DFT results

formula	symmetry	case	experiment	functional	remark	result
Na2SO3	P-3	-	a = 5.44, c = 6.13 Å (G3_2)	vdW-DF-cx	-	lattice parameter a 5.502 angstrom; unit-cell parameter c 6.119 angstrom
Au$_5$GaSb	P4/mmm	-	-	DFT (r2SCAN)	-	number of electrons in occupied 5d states per Au atom 9.7; centre of gravity of the occupied Au 5d states with respect to the Fermi energy -4.67 eV; number of electrons in occupied 4s states per Ga atom 1.5; centre of gravity of the occupied Ga 4s states with respect to the Fermi energy -6.29 eV; number of electrons in occupied 4p states per Ga atom 2.4; centre of gravity of the occupied Ga 4p states with respect to the Fermi energy -4.34 eV
CaSc$_3$Al$_8$	R3m	-	-	DFT (r2SCAN)	-	ε$_2$ at 0.5 eV excluding the intraband (Drude) term 73; ε$_2$ at 0.75 eV excluding the intraband (Drude) term 35; ε$_2$ at 1 eV excluding the intraband (Drude) term 23; ε$_2$ at 1.25 eV excluding the intraband (Drude) term 24; ε$_2$ at 1.5 eV excluding the intraband (Drude) term 26; ε$_2$ at 2 eV excluding the intraband (Drude) term 34
Ba$_2$ZnIn$_3$	Cm	-	-	DFT (r2SCAN)	-	number of electrons in occupied 5p states per In atom 2.7; centre of gravity of the occupied In 5p states with respect to the Fermi energy -1.79 eV
Sc0.733Sr0.267Ge	Cmcm	random alloy	-	DFT (r2SCAN)	-	heat of formation -0.72 eV per atom
Au$_2$GaSn$_2$	Cmc2$_1$	-	-	DFT (r2SCAN)	-	heat of formation -0.11 eV per atom
Ca2Mg2Cu	R-3m	(11-20) surface, 5.2 Å film	-	HISS	doubtful: it includes the strain energy of another functional's geometry	γ$_{surf}$ 0.60 J/m^2
Cu$_2$InGaTe$_4$	I$\bar{4}$	-	-	WC	doubtful: it includes the strain energy of another functional's geometry	heat of formation -0.20 eV per atom
TiZrPtSe$_6$	P312	-	-	r2SCAN+rVV10	-	lowest zone-center optical phonon frequency (negative if imaginary) -38.58 1/cm
SrLaAgAu	Amm2	-	-	DFT (r2SCAN)	-	volume-normalised absorption cross-section of a small spherical particle in water over 400–700 nm 34 μm²/μm³; volume-normalised absorption cross-section of a small spherical particle in water over 700–1350 nm 6.4 μm²/μm³
La2IrAgIn	P21/m	-	-	DFT (r2SCAN)	-	ε$_2$ at 0.5 eV excluding the intraband (Drude) term 73; ε$_2$ at 0.75 eV excluding the intraband (Drude) term 50; ε$_2$ at 1 eV excluding the intraband (Drude) term 38; ε$_2$ at 1.25 eV excluding the intraband (Drude) term 28; ε$_2$ at 1.5 eV excluding the intraband (Drude) term 21; ε$_2$ at 2 eV excluding the intraband (Drude) term 16
Fe2Co4GaSi	P4/mmm	-	-	DFT (r2SCAN)	-	heat of formation -0.35 eV per atom
ZnCd$_3$STe$_3$	R3m	-	-	TM	-	computed band gap E$_g$ 0.50 eV
LaSi$_3$	P6$_3$/mmc	-	-	DFT (r2SCAN)	-	number of electrons in occupied 5d states per La atom 2.3; centre of gravity of the occupied La 5d states with respect to the Fermi energy -3.45 eV; number of electrons in occupied 4f states per La atom 0.3; centre of gravity of the occupied La 4f states with respect to the Fermi energy -1.41 eV; number of electrons in occupied 3p states per Si atom 2.6; centre of gravity of the occupied Si 3p states with respect to the Fermi energy -4.18 eV
MgV$_4$S$_8$	F$\bar{4}$3m	-	-	DFT (r2SCAN)	-	electron DOS effective mass 2.5 m_0; effective density of states in the conduction band at 300 K 1e+20 per cm³; energy distance to the next-lowest conduction band with the same spin orientation 0.00 eV; exchange splitting between the conduction band minima of the two spin channels 0.08 eV; effective mass (holes) 5.8 m_0; valence band DOS mass 12 m_0
Ca$_4$In$_3$Ge	P4/mmm	-	-	DFT (r2SCAN)	metallic, and in good metals electrons carry most of the heat	ratio of bulk modulus to shear modulus 2.06; longitudinal wave speed c$_L$ 3.86 km/s; shear-wave speed c$_s$ 2.09 km/s; mean sound velocity v$_m$ 2.34 km/s; Debye temperature θ$_D$ 232 K; κ$_{ph}$,min 0.50 W/m-K
t-HfO$_2$ (100)/orthorhombic Zn$_2$SnO$_4$ (100) [spinel (110)] heterojunction	-	-	-	r2SCAN+rVV10 with HSE06 band edges	-	VBO (HfO$_2$ relative to Zn$_2$SnO$_4$) -0.86 eV; CBO (HfO$_2$ relative to Zn$_2$SnO$_4$) 2.63 eV
zinc-blende CdSe	F-43m	-	-	a model fitted to full electron-phonon transport (PBEsol, on bands fitted to HSE06's, with spin-orbit coupling)	-	maximum p-type power factor (direction-averaged, from a model fitted to full matrix elements) 11 μW/(cm K²)
Tm2O3	R-3c	temperature: 300	Tm2O3 (Ia-3): thermal conductivity = 9.64 W/(m K) (300 K)	DFT (r2SCAN)	-	c-axis phonon thermal conductivity κ$_{ph}$ at T = 300 K (Boltzmann transport equation, r²SCAN meta-GGA) 14.37 W/m-K
SrYScTe$_4$	P2/m	-	-	HSE06 with spin–orbit coupling	-	electrical conductivity per relaxation time σ/τ of the undoped material at 600 K 0.0032 ×10¹⁸ per Ω m s; electrical conductivity per relaxation time σ/τ of the undoped material at 900 K 0.065 ×10¹⁸ per Ω m s
CsY2TlS4	P-6m2	on the lattice of CsY2TlSe4	-	DFT-PBEsol	-	lowest zone-center optical phonon frequency (negative if imaginary) 27.71 1/cm
Ho2S3	P21/m	-	-	DFT (r2SCAN)	-	bulk modulus B 74 GPa
Nb$_{12}$Pd$_3$In	Pmmm	-	-	DFT (r2SCAN)	-	computed band gap E$_g$ 0.00 eV
Li$_3$TaSSe$_3$	R3m	-	-	DFT-PBEsol	-	arithmetic mean of the Voigt and Reuss shear moduli 5.69 GPa; Young's modulus (Voigt–Reuss–Hill average) 14.42 GPa; stiffness matrix element C11 17.18 GPa; stiffness matrix element C12 4.72 GPa; stiffness matrix element C13 8.59 GPa
α-boron	R$\bar{3}$m	(10$\bar{1}$4) face, outermost layer B, subsurface B	-	DFT (r2SCAN)	-	mean in-plane tensile surface stress 0.6 N/m
Ba5Ta4O15	P-3m1	+1.6% uniaxial strain along [1-100], other dimensions held	-	DFT (r2SCAN)	-	lowest zone-center optical phonon frequency (negative if imaginary) 57.58 1/cm
NaBiSeS	R3m	-	-	r2SCAN+rVV10	-	rigidity modulus 27.1 GPa; E-modulus 67.4 GPa; Poisson's coefficient ν 0.24; calculated density 5.72 g/cm³; bulk modulus 42.9 GPa; universal elastic anisotropy (A$_U$) 0.59
BeB$_2$N$_2$	P3m1	-	-	hybrid DFT (HSE06)	-	computed E$_g$ (direct) 4.56 eV
Y2Ag3ScS6	C2/m	-	-	r2SCAN shifted to the HSE06 gap	-	computed optical absorption onset relative to E$_g$ 0.46 eV; photon energy hν at the 10 per micron onset of direct absorption 3.54 eV; direct optical absorption coefficient α at λ = 589 nm 0.00 per μm; ideal solar cell efficiency for a 0.5 μm thick absorber with direct absorption only 4.0 %
Rb2XeF8	Imm2	-	-	DFT (r2SCAN)	-	Rb-site V$_{zz}$ -6.48 ×10²¹ V/m²; asymmetry parameter of the electric field gradient at Rb 0.55; abs(C$_Q$) for Rb 20.9 MHz; highest Rb NQR frequency 11.0 MHz; Xe-site V$_{zz}$ -4.99 ×10²¹ V/m²; asymmetry parameter of the electric field gradient at Xe 0.71
In$_{0.875}$Ga$_{0.125}$As$_{0.8125}$P$_{0.1875}$/In$_{0.1875}$Ga$_{0.8125}$As$_{0.1875}$Sb$_{0.8125}$ heterostructure, strained to GaSb (001)	-	-	-	HSE06 with spin–orbit coupling	-	CBO (In$_{0.1875}$Ga$_{0.8125}$As$_{0.1875}$Sb$_{0.8125}$ relative to In$_{0.875}$Ga$_{0.125}$As$_{0.8125}$P$_{0.1875}$) 0.496 eV; VBO (In$_{0.875}$Ga$_{0.125}$As$_{0.8125}$P$_{0.1875}$ relative to In$_{0.1875}$Ga$_{0.8125}$As$_{0.1875}$Sb$_{0.8125}$) -0.490 eV; computed band gap E$_g$ of In$_{0.875}$Ga$_{0.125}$As$_{0.8125}$P$_{0.1875}$ 0.337 eV; computed band gap E$_g$ of In$_{0.1875}$Ga$_{0.8125}$As$_{0.1875}$Sb$_{0.8125}$ 0.344 eV
Mn$_3$TeO$_8$	Cmc2$_1$	-	-	r2SCAN+U	-	hole eff. mass (b direction) 3.1 m_0; effective mass of holes in the a direction 7.5 m_0; c-axis hole mass m$_h$,c 16 m_0